Simulation summary

[MACE-MPA-0 (machine-learned potential)] orthorhombic BaCaAg2Sn2 in Imm2, -2.25% biaxial strain in the (100) plane: mean atomic volume = 27.4 Å3/atom
[hybrid DFT (HSE06)] hcp Ag in P6_3/mmc, substitutional Ta impurity (Ta_{Ag}), 1 in 36: electronic DOS in a window of about ±0.4 eV centered on the Fermi energy = 0.300 states/eV per atom
[DFT (PBEsol)] cubic Ca4Sc6O13 in I-43m: ΔE_f = -3.20 eV/atom
[DFT (r2SCAN)] monoclinic Pt8SiB2 in C2/m: 5d-projected local density of states at the Fermi level per eV per platinum atom = 0.31, 3p-projected local density of states at the Fermi level per eV per silicon atom = 0.16, 2p-projected local density of states at the Fermi level per eV per boron atom = 0.12
[DFT (r2SCAN)] monoclinic K6P6O18·3H2O in P2_1/m: E_hull = 35 meV per atom, atomization energy per atom = 4.66 eV/atom, mass per unit volume = 2.44 g/cm^3; vs experiment: K4P4O12(H2O)2 (amorphous): density 2.264 g/cm³ (287.65 K, listed as specific gravity)
[hybrid DFT (HSE06)] trigonal SrMg5Sb4 in P-3m1: calculated smallest direct gap = 1.83 eV
[rVV10+SOC] trigonal HfSnS2Te2 in P-3m1: electronic DOS in a window of about ±0.2 eV centered on the Fermi energy = 0.239 states/eV per atom
[DFT (r2SCAN)] Cd3ZnO4 in Pmn21: shear modulus G = 44 GPa, Young's modulus = 118 GPa
[r2SCAN+rVV10] bilayer CrPSe3: normal stiffness = 61.9 GPa/nm, interlayer shear force constant per unit area = 6.11 GPa/nm, vdW gap between facing atomic planes = 3.17 Å
[r2SCAN+rVV10 and r2SCAN] hexagonal LiI: average ħω_LO = 42 meV
[r2SCAN+rVV10] C2H6O6S2Zn in Cc: effective hole mass along a direction 2° from the a axis = 1.6 m0, m_h* (2° from c*) = 32 m0, effective mass of holes in the b direction = 46 m0
[r2SCAN+U] CaZnCoF6 in P-31c: distance between the nearest zinc and fluorine atoms = 2.03 Å, distance between the nearest cobalt and fluorine atoms = 2.04 Å, distance between the nearest calcium and fluorine atoms = 2.28 Å
[HSEsol] monoclinic GaS in C2/m: calculated E_g (direct) = 2.655 eV; vs experiment: GaS (P63/mmc): smallest direct gap 2.79 eV (powder, diffuse reflectance)
[HSE06 + SOC] trigonal InGeTe3 in P-31m: Seebeck tensor component S_aa at 600 K without doping = 186 μV/K, Seebeck tensor component S_aa at 900 K without doping = -9 μV/K, intrinsic c-axis thermopower at 600 K = -494 μV/K, intrinsic c-axis thermopower at 900 K = -299 μV/K
[DFT (r2SCAN)] L12 Ni3Cu(100) surface, top layer NiCu, then 2 Ni: WF = 4.84 eV
[r2SCAN+rVV10] Ba2Bi4Sb in I4/mmm: K_0 = 40 GPa
[DFT (r2SCAN)] tetragonal Hf3TaNi12 in P4/mmm: Hf 5d orbital occupancy per atom = 3.2, barycentre of the filled part of the Hf 5d band referenced to the Fermi energy = -4.10 eV, Ta 5d orbital occupancy per atom = 4.1, barycentre of the filled part of the Ta 5d band referenced to the Fermi energy = -4.20 eV, Ni 3d orbital occupancy per atom = 8.8, barycentre of the filled part of the Ni 3d band referenced to the Fermi energy = -2.94 eV
[DFT (r2SCAN)] trigonal SrAs2O6(10-11) surface in P-31m: surface ionization potential (IP) = 7.16 eV
[PBEsol + SOC] tetragonal TaW3 in P4/mmm: (1/ρ)(dρ/dT) at 300 K = 0.37 % per K, electrical resistivity at 77 K = 0.61 μΩ-cm, 8 nm wire resistivity at 300 K along the best of three axes = 19 μΩ-cm, current-weighted electron mean free path at 300 K = 26 nm, Drude scattering time τ at 300 K = 25 fs, Wiedemann–Franz electronic thermal conductivity at 300 K = 160 W/m-K
[r2SCAN+rVV10] single-layer Bi2Te3/CoSi2(111) interface: work of adhesion W_adh for rigid separation = 0.680 J/m^2, out-of-plane spacing between the 2D layer and the electrode = 2.504 Å, work function Φ of the contact = 5.258 eV, E_vac(with sheet) − E_vac(without sheet) = -0.785 eV
[an estimate of Ce³⁺'s light (PBEsol ΔSCF and a learned potential's force constants, scaled to measurement)] rhombohedral Rb2Y3BO4N2 in R-3m: estimated E_em (Ce³⁺, 5d→4f) = 2.09 eV
[DFT (r2SCAN)] hexagonal CuSb in P6_3/mmc: Re ε_r at 633 nm wavelength = -24, imaginary dielectric function ε_2(633 nm) = 15
[DFT (r2SCAN)] tetragonal Mg4CuIn3 in P4/mmm: mean Bader effective charge Q_B of Mg = 1.47 e, mean Bader effective charge Q_B of Cu = -1.93 e, mean Bader effective charge Q_B of In = -1.32 e
[r2SCAN+rVV10] C18H17NO2S in P21: C 2p orbital occupancy per atom = 2.8, centroid of the occupied C 2p PDOS (E_VBM = 0) = -5.40 eV, H 1s orbital occupancy per atom = 0.7, centroid of the occupied H 1s PDOS (E_VBM = 0) = -6.13 eV, O 2p orbital occupancy per atom = 4.5, centroid of the occupied O 2p PDOS (E_VBM = 0) = -4.45 eV